Simulation summary

| Compound | Symmetry | Case | experiment | Method | Result |
|---|---|---|---|---|---|
| chromium niobium hafnium nitride (Cr₃NbHf₂N₆) | #156 | pressurized to 7.5 GPa | - | rMGGAC | magnetization M 0.61 μB per atom |
| C15 ZrFe2 | Fd-3m | - | a = 7.074 Å | DFT (PBEsol) | unit-cell parameter a 6.918 Å |
| Pt2VSe6 | P21/m | - | - | r²SCAN+rVV10 | average volume per atom 22.1 Å3/atom |
| C30H24N4 | P-1 | - | - | r²SCAN+rVV10 | hole effective mass along a 10 m_0 |
| C8H6Te2 | P21/c | at 1.5 GPa | - | r²SCAN+D3(BJ) | hole eff. mass (directional harmonic avg.) 0.832 m_0 |
| cesium magnesium zinc arsenide (CsMgZn₃As₃) | #25 | - | - | hybrid DFT (HSE06) | calculated direct band gap 1.025 eV; optical transition energy (median) 4.454 eV |
| niobium chromium phosphide (NbCrP) | #62 | - | - | r²SCAN + SOC | magnetocrystalline anisotropy energy per unit volume 0.12 MJ/m³; magnetocrystalline anisotropy energy 0.031 meV per magnetic atom; μ₀H_K 0.58 T; hardness parameter κ 0.74; BH_max limit 56 kJ/m³; spin magnetisation 0.53 T |
| MnAu6Sn | C2/m | - | - | DFT (r2SCAN) | Au–Au nearest-neighbor distance 2.84 Å; Mn–Au nearest-neighbor distance 2.87 Å; Au–Sn nearest-neighbor distance 2.93 Å |
| vanadium oxide (VO) | #59 | - | VO (Fm-3m): density 5.5 g/cm³ | hybrid DFT (HSE06) | calculated E_g (direct) 3.59 eV; density 5.64 g/cm^3; energy relative to competing phases -39 meV atom⁻¹ |
| Ni₂Ga₃ intermetallic | #164 | - | - | DFT (r2SCAN) | Drude plasma energy 5.5 eV; rms Fermi velocity √⟨v_F²⟩ 0.77 ×10⁶ m/s; electronic density of states N(E_F) for both spin directions 0.27 per eV per atom; dimensionless electron–phonon coupling (EPC) strength λ 0.18; transport EPC parameter 0.19; λ_tr-weighted median phonon energy 20 meV |
| Sc₄AlGeN₂ | #187 | - | - | DFT (r2SCAN) | Sc 3d projected DOS at the Fermi level (states/eV per Sc atom) 0.66; Al 3p projected DOS at the Fermi level (states/eV per Al atom) 0.32; Ge 4s projected DOS at the Fermi level (states/eV per Ge atom) 0.012; Ge 4p projected DOS at the Fermi level (states/eV per Ge atom) 0.18; N 2p projected DOS at the Fermi level (states/eV per N atom) 0.022 |
| HP2-SiS2 | P21/c | electrons | - | r²SCAN + SOC | Seebeck coefficient (1e+18 cm⁻³ doping, 600 K) -615 μV K⁻¹; Seebeck coefficient (1e+19 cm⁻³ doping, 600 K) -416 μV K⁻¹; Seebeck coefficient (1e+20 cm⁻³ doping, 600 K) -221 μV K⁻¹; Seebeck coefficient (1e+21 cm⁻³ doping, 600 K) -59 μV K⁻¹ |
| Cd2SeS | I-42d | electrons | - | HSE06 + SOC | Seebeck coefficient (1e+18 cm⁻³ doping, 600 K) -335 μV K⁻¹; Seebeck coefficient (1e+19 cm⁻³ doping, 600 K) -155 μV K⁻¹; Seebeck coefficient (1e+20 cm⁻³ doping, 600 K) -48 μV K⁻¹ |
| Ga2V3S6 | R32 | - | - | rev-vdW-DF2 | E_form -0.87 eV per atom |
| BaAuSeF | #67 | - | - | DFT (r2SCAN) | electron Fröhlich coupling constant 1.94; binding energy of the electron polaron 49 meV; electron polaron effective mass 0.76 m_0; hole polaron coupling constant (Froehlich alpha) 1.98; hole-polaron binding energy E_b 50 meV; m* (hole polaron) 0.74 m_0 |
| ZnMnWO6 | P42nm | - | - | hybrid DFT (HSE06) | maximum absolute local magnetic moment on Mn (atomic-sphere integration) 2.61 μ_B |